Calculated properties

Compound & Space group & System & Functional & Remark & Result & lab value \\
\hline
Bi2Ge2S5 & No. 164 & electrons & HSE06+SOC & - & Seebeck coefficient at 300 K (doping 1e+18 per cm³) -373 μV/K; Seebeck coefficient at 300 K (doping 1e+19 per cm³) -191 μV/K; Seebeck coefficient at 300 K (doping 1e+20 per cm³) -79 μV/K & - \\
C6H4N4O2Zn & No. 19 & - & r²SCAN+rVV10 & - & volume 10.9 Å³ per atom & volume = 11.70 Å³/atom (293 K, diffraction) \\
Sr2NF (strontium nitride fluoride) & No. 227 & fluorine antisite on the nitrogen site & r²SCAN with HSE06 band edges & further charges may be stable & zero phonon line (hole capture at charge 0) 1.64 eV; relaxation energy (hole capture at charge 0) 0.47 eV; mean phonon energy (hole capture at charge 0) 35 meV; lower bound on the Huang Rhys factor (hole capture at charge 0) 13.5; classical barrier to nonradiative capture (hole capture at charge 0) 0.73 eV; emission peak if radiative (hole capture at charge 0) 1.17 eV & - \\
Sr2FeO3 & No. 71 & at 300 K & r²SCAN+U & - & lattice thermal conductivity (a) 5.4 W/(m K); lattice thermal conductivity (b) 7.9 W/(m K); lattice thermal conductivity (c) 7.0 W/(m K) & - \\
VSe2 (vanadium diselenide) & No. 136 & - & r²SCAN & doubtful: it relaxed to a cell whose proportions differ from the given one's by over 8% & lowest optical phonon at the zone centre (negative if imaginary) 37.62 cm⁻¹ & - \\
Ga2Te5 (digallium pentatelluride) & No. 36 & - & r²SCAN and r²SCAN+rVV10 & - & highest polar longitudinal frequency 250 cm-1 & - \\
Cu2SiTe3 & Cc & - & r²SCAN+rVV10 & - & vibrational free energy (50 K) 28 meV/atom; vibrational free energy (100 K) 22 meV/atom; vibrational free energy (200 K) -1 meV/atom; vibrational free energy (298 K) -35 meV/atom; vibrational free energy (600 K) -183 meV/atom; vibrational free energy (1000 K) -438 meV/atom & - \\
Cu2GeTeSe2 & No. 44 & - & r²SCAN & - & net magnetic moment 0.00 μB per atom & - \\
Mo3Ga/InAlAs2(001) contact & - & - & r²SCAN with HSE06 band edges & this method failed its lab check & electron barrier 0.58 eV; hole barrier 0.78 eV & - \\
Ba8RhPtAu2 & P2/m & - & r²SCAN & - & states at the Fermi level per eV per atom of its element (Ba 5d) 0.47; states at the Fermi level per eV per atom of its element (Rh 4d) 0.12; states at the Fermi level per eV per atom of its element (Pt 5d) 0.046; states at the Fermi level per eV per atom of its element (Au 5d) 0.015 & - \\
Nd3MnBi5 & No. 193 & - & r²SCAN+rVV10 & metallic, and in good metals electrons carry most of the heat & bulk over shear modulus 3.22; longitudinal sound speed 2.92 km/s; transverse sound speed 1.37 km/s; mean sound speed 1.54 km/s; Debye temperature 150 K; minimum lattice thermal conductivity 0.34 W/(m K) & - \\
TaCuGaAl & No. 47 & - & r²SCAN & - & calculated band gap with spin-orbit coupling 0.00 eV & - \\
Cr6Ga3CN2 & No. 193 & - & r²SCAN & - & bulk modulus 138 GPa & - \\
Sr2Cu6As5 & I4/mmm & neutral Cu vacancy (4-fold site), 26-atom cell & HSE & - & density of states within about 0.4 eV of the Fermi level 0.210 states/eV per atom & - \\
YZrMn17 & No. 1 & - & r²SCAN & - & states at the Fermi level 0.55 per eV per atom & - \\
LaAlO3 (lanthanum aluminate) & No. 63 & aluminum interstitial & r²SCAN with HSE06 band edges & further charges may be stable & zero phonon line (hole capture at charge +1) 4.22 eV; relaxation energy (hole capture at charge +1) 1.33 eV; mean phonon energy (hole capture at charge +1) 64 meV; lower bound on the Huang Rhys factor (hole capture at charge +1) 20.7; classical barrier to nonradiative capture (hole capture at charge +1) 1.57 eV; emission peak if radiative (hole capture at charge +1) 2.89 eV & - \\